Simulation summary

HSE06+D3 run on PdO2F2 (space group P-1) finished: longest F–neighbour distance in the first coordination sphere = 2.115 Å
RPA+ on r²SCAN's orbitals run on SiC, interstitial Co (Co_i) diffusion, 4H, neutral, unpaired electrons: 1 (remark: this method missed its lab check) finished: diffusion barrier in the (0 0 1) plane = 1.99 eV
hybrid DFT (HSE06) run on SnWO4 (space group P21/c) finished: calculated bandgap = 3.2 eV; vs lab value: SnWO4 (β, P213): optical gap 2.91 eV (powder, microcubes)
r²SCAN with HSE06 band edges run on ZnInGaO4 (space group R3m), F in an interstitial position, in the growth environment that most promotes this defect (remark: further charges may be stable) finished: formation energy ΔEf with the Fermi level at the center of the bandgap = 2.81 eV
DFT (r2SCAN) run on Ca4AgAl (space group P4/mmm) finished: CIELAB lightness L* = 86, CIE a* = -5, b* value = 20, C*ab = 21
DFT (r2SCAN) run on theta-Al2O3 (space group C2/m), defect pair of H in an interstitial position and F on the O site finished: (+2/0) CTL above the VBM = 2.74 eV, (0/-2) CTL above the VBM = 5.75 eV
DFT (r2SCAN) run on AgCuPtO4 (space group C2/m), for T = 300 K finished: cubic anharmonic force as a percentage of the harmonic force at classical thermal displacements = 15, percentage of the inverse lifetime of heat-carrying phonons due to four-phonon collisions = 6, percent of lattice heat conduction due to interband phonon tunneling = 5
GW (G₀W₀@r²SCAN) run on GaAlPAs (space group Pmm2), (100) biaxial strain, ε = +0.75% finished: calculated minimum direct band gap = 2.258 eV
r²SCAN+U run on FeSn(PO4)2 (space group P21/m), (10-1) surface, ending in 2 O over SnO finished: site-projected magnetic moment of the outermost Fe atoms = 3.38 μ_B
r²SCAN+rVV10 run on Tl2AgVS4 (space group C2/c) finished: single-crystal elastic constant C11 = 28.5 GPa, single-crystal elastic constant C12 = 18.2 GPa, single-crystal elastic constant C13 = 20.1 GPa, single-crystal elastic constant C22 = 66.6 GPa, single-crystal elastic constant C23 = 14.3 GPa, single-crystal elastic constant C33 = 36.4 GPa
DFT (r2SCAN) run on Ca2GeS4 (space group P21) finished: Vzz at the Ge nucleus = -1.93 ×10²¹ V/m², electric field gradient asymmetry η at the germanium nucleus = 0.51, unsigned quadrupole coupling constant (QCC) of Ge = 9.16 MHz, highest-frequency Ge NQR line = 1.49 MHz
DFT (r2SCAN) run on SrRh6Si4 (space group P-6m2) finished: DOS at EF = 0.31 per eV per atom
r²SCAN+D3 run on HoVO4 (space group I41/amd) finished: shear modulus of a randomly oriented polycrystal = 56.5 GPa, isotropic modulus of elasticity E = 151 GPa, isotropic Poisson's ratio = 0.334, elastic stiffness coefficient c11 = 278 GPa, elastic stiffness coefficient c12 = 54.7 GPa, elastic stiffness coefficient c13 = 93.4 GPa; vs lab value: C11 246.4 GPa
r²SCAN+rVV10 with HSE06 band edges run on MgZnSn2As4 (space group I-4), vacancy on the Mg sublattice (remark: further charges may be stable) finished: number of unpaired electrons per defect of charge +1 = 1, number of unpaired electrons per defect of charge -2 = 0.00
DFT-PBEsol run on ScGaAl2N4 (space group Pm) finished: lowest q = 0 optical phonon frequency ν_opt (minus sign if imaginary) = 159.8 cm^-1, average ε∞ = 5.567, long-wavelength index of refraction (isotropic average) = 2.359
DFT (r2SCAN) run on Hf2IrAl3 (space group P63/mmc) finished: fractional change in magnetic moment per fractional change in volume = 1.49, bulk modulus under hydrostatic loading = 162 GPa
DFT-PBEsol run on ScMg5 (space group Cm), at p = 1 GPa finished: average volume per atom = 22 Å³/atom
MACE-MPA-0 (machine-learned potential) run on NbRuAl2 (space group P4/mmm) finished: average volume per atom = 15 Å³/atom
DFT (r2SCAN) run on Ba2CaAuO6 (space group Fm-3m) finished: Vzz at the Ba nucleus = 0.00 ×10²¹ V/m², Vzz at the Ca nucleus = 0.00 ×10²¹ V/m², Vzz at the Au nucleus = 0.00 ×10²¹ V/m², Vzz at the O nucleus = 13.3 ×10²¹ V/m², electric field gradient asymmetry η at the oxygen nucleus = 0.00, unsigned quadrupole coupling constant (QCC) of O = 8.24 MHz
MACE-MPA-0 (machine-learned potential) run on SrCuMg2F8 (space group Cmmm) finished: bulk modulus = 65 GPa
DFT (r2SCAN) run on Y2ScRhAl3Ge2 (space group Amm2) (remark: metallic, and in good metals electrons carry most of the heat) finished: Pugh ratio (K/G) = 1.36, longitudinal speed of sound = 6.16 km/s, shear wave velocity = 3.75 km/s, average acoustic velocity = 4.15 km/s, characteristic Debye temperature Θ = 463 K, κL,min = 1.1 W m⁻¹ K⁻¹
HSE06 with spin–orbit coupling run on In2Te3 (space group I41md) finished: thermopower of the undoped material at 900 K assuming DOS-proportional scattering = 427 μV K⁻¹
r²SCAN+rVV10 run on SrFI/HfNI bilayer finished: interlayer binding energy = 11.2 meV Å⁻², interlayer spacing = 3.83 Å, interface dipole energy = -0.0116 eV
r²SCAN with HSE06 band edges run on ordered Mg0.75Zn0.25O (space group Cm), vacancy on the Zn sublattice finished: (-1/-2) CTL above the VBM = 2.74 eV, (-1/-2) CTL below the CBM = 1.58 eV